Calculated properties

iron(III) bromide in R$\bar{3}$, #148, external pressure of 0.5 GPa
functional: HISS
calculated minimum direct band gap: 3.166 eV
max. atomic spin moment m$_s$: 4.145 μB
experimental value: FeBr3 (R-3) at ambient pressure: ordered moment 4.9 μB (single crystal, for Fe, 4.8 K, single-crystal neutron diffraction)

6R-TaS2 in R3m, Pb substituting for Ta (site 2 of 2), 1 in 8
functional: rev-vdW-DF2
remark: doubtful: it includes the strain energy of another functional's geometry
ΔE$_{sub}$: 4.95 eV

orthorhombic copper germanium selenide
functional: r2SCAN
remark: may be too low, without LO-TO splitting
phonon cutoff frequency: 278 cm⁻¹

NaLa2TaO6 in P21/c
functional: HSE06
lowest optical phonon frequency at Γ (imaginary shown as negative): 60.64 cm⁻¹

samarium metaborate in C2/c, #15
functional: r2SCAN
CBM effective mass: 2.40 m_e

GaAl$_2$Te$_3$ (gallium aluminum telluride) in C2/m, #12
functional: DD-RSH-CAM with spin-orbit coupling
calculated band gap: 2.17 eV

LiC (011)/GaSb (110) interface
functional: r2SCAN+rVV10 with HSE06 band edges
valence-band edge of LiC above that of GaSb: -3.12 eV
conduction-band edge of LiC above that of GaSb: 0.908 eV

Hg$_2$V$_2$O$_7$ (mercury vanadium oxide) in Pnma, #62
functional: r2SCAN
rigidity modulus: 34.4 GPa
elastic modulus: 93.0 GPa
Poisson coefficient: 0.35
crystal density: 7.26 g/cm^3
modulus of hydrostatic compression: 103 GPa
universal elastic anisotropy (A$_U$): 0.64

Y3Ir3In2Sn in Amm2
functional: r2SCAN
Drude plasma energy ħΩ_p: 3.22 eV
RMS Fermi velocity: 3.63 ×10⁵ m/s
ρλ: 18.8 ×10⁻¹⁶ Ω m²
minimum plasma frequency: 2.37 eV
plasma frequency along the direction where it is highest: 4.33 eV
resistivity scaling figure of merit ρλ for the best axis: 11.2 ×10⁻¹⁶ Ω m²

Y$_4$GaTeSe$_2$ in P2/m, #10, neutral Se$_{\mathrm{Ga}}$ defect, calculated in a cell of 32 atoms
functional: PBEsol
electronic density of states near the Fermi level (within about 0.4 eV): 0.397 states/eV per atom

intermetallic U$_2$CoPtGa in Pmc2$_1$, #26
functional: PBEsol
heat of formation: -0.32 eV/atom

Y6CoV5O24 in F222, (110) surface, on: anion
functional: r2SCAN+U
E$_{ads}$(H) on an anion: -2.47 eV

HfTi2Sb, (001) film, about 8 Å thick (on the ordered crystal's own axes), with Zr for the outermost Ti
functional: PBEsol
remark: doubtful
net magnetization: 0.09 μB/atom

Rb$_3$CePa$_2$Te$_6$ (rubidium cerium protactinium telluride) in C2/m, #12
functional: r2SCAN+rVV10
calculated band gap in the presence of spin-orbit coupling: 0.00 eV

SrCa$_5$Se$_6$ (strontium calcium selenide) in C2/m, #12, temperature: 600 K
functional: r2SCAN+rVV10
median mean free path Λ of thermal energy carriers: 21 nm
median phonon group velocity (heat-carrying modes): 2.5 km s⁻¹
κ-weighted median phonon relaxation time: 7.7 ps

HfNbB$_4$ (hafnium niobium boride) in Cmcm, #63
functional: r2SCAN
incompressibility: 275 GPa

BaLa$_2$MgO$_5$ (barium lanthanum magnesium oxide) in Immm, #71
functional: HSE06
optical dielectric constant: 3.97
index of refraction (n): 1.99
double refraction: 0.004
normal-incidence reflectivity from ε$_∞$: 0.110
electronic polarisability: 16.6 Å³ per formula unit

amorphous (ZnO)$_{0.56}$(GeO$_2$)$_{0.3}$(SnO$_2$)$_{0.14}$
functional: r2SCAN+rVV10
remark: a learned potential made the glass
volumetric mass density: 5.39 g/cm^3

Zr5Ir3 in P63/mcm
functional: r2SCAN
mean atomic volume: 19.3 Å^3/atom
experimental value: Zr5Ir3 (P6122): volume 20.09 Å³/atom (diffraction)

Ruddlesden–Popper NaNdTiO$_4$ in P4/nmm, #129, Nd$_{\mathrm{Na}}$ defect
functional: r2SCAN with HSE06 band edges
remark: further charges may be stable; The perfect crystal gains by a distortion that a defect or a carrier set off in another calculation, so it is probably unstable at 0 K, and these numbers are for the undistorted form
unpaired electron count excluding 4f shells at charge +2: 0.00
unpaired electron count excluding 4f shells at charge +1: 1

SrThBr$_6$ (strontium thorium bromide) in Pmma, #51, hole transport
functional: r2SCAN + SOC
S (300 K, doping 1e+18 cm⁻³): 558 uV/K
S (300 K, doping 1e+19 cm⁻³): 362 uV/K
S (300 K, doping 1e+20 cm⁻³): 183 uV/K
S (300 K, doping 1e+21 cm⁻³): 60 uV/K

Li$_2$Ga$_2$GeS$_6$ in Fdd2, #43
functional: r2SCAN
phonon frequency ω of the mode with the highest Raman intensity: 311 cm⁻¹
strongest Raman peak area as % of total spectral area: 30
scattering efficiency of the most intense Raman band: 720 ×10⁻⁹ per cm per sr
sum of the scattering efficiencies of all Raman lines: 2400 ×10⁻⁹ per cm per sr
average electronic contribution to the dielectric constant: 4.65

Na$_4$CrSbO$_6$ in C2, #5
functional: HSE06
calculated minimum direct energy gap: 4.25 eV
calculated band gap in the presence of spin-orbit coupling: 4.20 eV

HoWB4 in Pbam
functional: r2SCAN
energy separation ΔE to the next valence band: 0.00 eV

AcCO in C2/m, #12
functional: r2SCAN
effective electron mass in the a direction: 0.73 m_e
electron effective mass along b: 5.9 m_e
electron effective mass perpendicular to the ab plane: 20 m_e

Ag$_2$PbCdCl$_6$ (silver lead cadmium chloride) in R3, #146
functional: PBEsol
ε$_∞$ (isotropic average): 4.517
n$_∞$ (orientational average): 2.125
n$_e$ − n$_o$: -0.026

LiBi$_2$RuO$_6$ (lithium bismuth ruthenium oxide) in P2$_1$/c, #14
functional: r2SCAN
energy offset ΔE to the next same-spin valence band: 0.15 eV

PdAsTe in P2$_1$3, #198
functional: r2SCAN
remark: metallic, and in good metals electrons carry most of the heat
B/G: 2.44
longitudinal sound velocity v$_L$: 4.31 km s⁻¹
transverse sound velocity: 2.22 km s⁻¹
mean sound speed: 2.49 km s⁻¹
θ$_D$: 266 K
κ$_{min}$: 0.63 W/mK

CaMg$_2$Bi$_2$ (0001)/Ge (100) interface, coincidence cell 2
functional: r2SCAN+rVV10 with HSE06 band edges
valence-band edge of CaMg$_2$Bi$_2$ above that of Ge: 0.146 eV
conduction-band edge of CaMg$_2$Bi$_2$ above that of Ge: 0.0454 eV

intermetallic Fe$_7$ZnAl$_4$ in P$\bar{3}$m1, #164
functional: r2SCAN
calculated band gap: 0.00 eV

AgAu5Ga2Bi2 in P3m1
functional: r2SCAN
electronic density of states near the Fermi level (within about 0.2 eV): 0.363 states/eV per atom

Cr$_2$Ge (chromium germanide) in P$\bar{3}$m1, #164, double counting: fixed, kelvin: 600
functional: PBEsol+DMFT at 600 K with a fixed double counting
DMFT magnetic-ion character of the band-edge states (lesser of the two edge values, 0 if there is no gap or a broad band defines it): 0.00 %